Calculated properties

1. LaRu2P2 [I4/mmm]: r²SCAN+rVV10 E$_{f}$ -1.15 eV per atom
2. Na$_{2}$TeO$_{3}$ [Cc, no. 9]: r²SCANh E$_{f}$ -1.55 eV per atom [expt.: Na2TeO3 (P21/c): formation enthalpy = -1003 kJ/mol]
3. L12 PtAu$_{3}$: LDA (remark: doubtful: it includes the strain energy of another functional's geometry) E$_{f}$ 0.04 eV per atom
4. rhombohedral KNbO$_{3}$: HSE06 E$_{f}$ -2.60 eV per atom [expt.: KNbO3 (orthorhombic perovskite, Amm2): formation enthalpy = -1336 kJ/mol (powder, 298 K, oxide melt solution calorimetry with thermochemical cycle)]
5. Tl$_{4}$SnO$_{4}$ [I4$_{1}$/a, no. 88]: r²SCAN E$_{f}$ -0.95 eV per atom
6. BSeBr [Pnma, no. 62]: r²SCAN+D4 E$_{f}$ -0.31 eV per atom
7. HfMnAs2 [Pnnm]: r²SCAN E$_{f}$ -0.78 eV per atom
8. TiZr$_{2}$N$_{3}$ [I4/mmm, no. 139]: PET-OMAD-S (machine-learned potential) E$_{f}$ -1.92 eV per atom